* DyNi10Si2 (P4/nmm): r²SCAN Dy 5d partial density of states at the Fermi level per eV per Dy atom 0.19, Ni 3d partial density of states at the Fermi level per eV per Ni atom 0.81, Si 3p partial density of states at the Fermi level per eV per Si atom 0.22
* ScMgAl (P63/mmc): r²SCAN electronic DOS at the Fermi energy 0.70 per eV per atom
* hexagonal W₂GeC (P6₃/mmc, No. 194): HSE03 mean atomic volume 13.2 Å^3/atom
* monoclinic ScTa₆C₃S₆ (C2/m, No. 12): r²SCAN L* (CIELAB colour) 64, color coordinate a* 2, b* value 2, CIELAB chroma C* 3
* monoclinic Zn₂NiWO₆ (P2₁/c, No. 14): r2SCAN+U K0 182 GPa
* monoclinic YIrO₅ (C2/c, No. 15): r²SCAN absorption cross section per unit volume of a small sphere in water from 400 to 700 nm 18 μm²/μm³, absorption cross section per unit volume of a small sphere in water from 700 to 1350 nm 3.8 μm²/μm³
* tetragonal Y₅AgAu₄ (P4/mmm, No. 123): r²SCAN ΔEf -0.80 eV per atom
* tetragonal HfTiCrC (P4mm, No. 99): r²SCAN ΔEf -0.47 eV per atom
* tetragonal ordered AlSb₀.₅As₀.₅ (P-4m2, No. 115), arsenic antisite on the aluminum site, at the allowed chemical potentials that minimize its formation energy: r2SCAN+rVV10 with HSE06 band edges defect formation energy of the +2 charge state for EF at the valence band edge 1.44 eV, defect formation energy of the +1 charge state for EF at the valence band edge 1.61 eV, defect formation energy of the 0 charge state for EF at the valence band edge 2.25 eV, defect formation energy of the -1 charge state for EF at the valence band edge 3.92 eV, defect formation energy of the -2 charge state for EF at the valence band edge 5.63 eV
* monoclinic Ba₃Pd₂Sb₄ (C2/m, No. 12): r2SCAN+rVV10 elastic tensor component C11 69.0 GPa, elastic tensor component C12 39.3 GPa, elastic tensor component C13 24.0 GPa, elastic tensor component C22 107 GPa, elastic tensor component C23 30.4 GPa, elastic tensor component C33 93.0 GPa
* orthorhombic Hf₃Cu₄Ga₄ (Immm, No. 71): r²SCAN reflectivity at 450 nm 48 %, reflectivity at 550 nm 51 %, reflectivity at 633 nm 51 %, reflectivity at 650 nm 51 %
* tetragonal ordered SnAs₀.₈P₀.₂ (I4/mmm, No. 139): r²SCAN width of the hyperbolic frequency range 0.00 eV, average interband contribution to Im(ε) in the 800–2500 nm range 5.4
* orthorhombic ScTi₃Ru₄ (Pmmm, No. 47): r²SCAN K0 208 GPa
* orthorhombic Y₂RuCoZn (Imm2, No. 44): r²SCAN mean atomic volume 18.9 Å^3/atom
* Li2PdP2O7 (Imma): r²SCAN mean atomic volume 12.4 Å^3/atom [measured: volume = 11.42 Å³/atom (diffraction)]
* HfCu4Zn5 (P4/mmm): r²SCAN K0 130 GPa
* trigonal Y₉Mg₃C₂ (P-3m1, No. 164): r²SCAN ρλ along the worst axis 41.1 ×10⁻¹⁶ Ω m², spin polarization of the current -21 %
* rhombohedral Na₄ZnAs₂ (R-3m, No. 166): r2SCAN+rVV10 first-neighbor distance r(Zn–As) 2.28 Å, first-neighbor distance r(Na–As) 2.94 Å
* rhombohedral Ag₃TeSe (R-3m, No. 166): r2SCAN+rVV10 average QTAIM atomic volume of Ag 24.8 Å^3, average QTAIM atomic volume of Te 33.2 Å^3, average QTAIM atomic volume of Se 28.5 Å^3
* Cu₃Al(100)/Si₂N₂O(010) stack: r2SCAN+rVV10 minimum interfacial distance 1.84 Å, interface dipole potential -0.75 eV
* orthorhombic RhIrPt₂ (Pmm2, No. 25): r²SCAN theoretical Eg 0.00 eV
* tetragonal LaMnSbO (P4/nmm, No. 129), temperature: 300: r²SCAN four-phonon scattering fraction for heat-carrying modes at 300 K from the Boltzmann transport equation with r2SCAN 7.1 %, κ-weighted median phonon MFP (r2SCAN, BTE, 300 K) 34.2 nm
* Hf7GaO (P3m1): r²SCAN G 66 GPa, Young modulus 169 GPa
* orthorhombic molybdenum trioxide (MoO₃) (Pna2₁, No. 33): r²SCAN Fröhlich α for holes 4.7, Fröhlich coupling constant αe 1.8
* pyrite-type GeN2 (Pa-3), -3% uniaxial strain along [111]: PBEsol+D3(BJ) directionally averaged hole effective mass (harmonic mean) 0.472 m₀
* orthorhombic MnNi₂ (Immm, No. 71): r²SCAN G 82 GPa, Young modulus 211 GPa
* orthorhombic Sc₂CuAl (Amm2, No. 38): vdW-DF3-opt2 N(E) within ~0.2 eV of EF 0.904 states/eV per atom, Fermi velocity averaged over the Fermi surface 2.671 10⁵ m/s
* orthorhombic Ti₆SiC₄ (Cmcm, No. 63): r²SCAN Vzz(Si) 2.53 ×10²¹ V/m², asymmetry parameter η of the Si EFG tensor 0.22
* monoclinic KLiTiTe₃ (P2₁/m, No. 11): r2SCAN+rVV10 DOS at the Fermi level (SOC included) 0.06 per eV per atom
* HfSiO₄(100)/TiO₂(110) (P4₂/mnm) stack: r2SCAN+rVV10 work of separation 0.747 J m⁻², minimum interfacial distance 2.09 Å, interface dipole potential -0.490 eV
* trigonal Cd₂MnI₆ (P-31m, No. 162): r2SCAN+U+rVV10 magnetic moment 0.00 Bohr magnetons per atom
* monoclinic Ca₂MnSi₂ (C2/m, No. 12): r²SCAN average net Bader charge per Ca atom 1.34 e, average net Bader charge per Mn atom 0.27 e, average net Bader charge per Si atom -1.48 e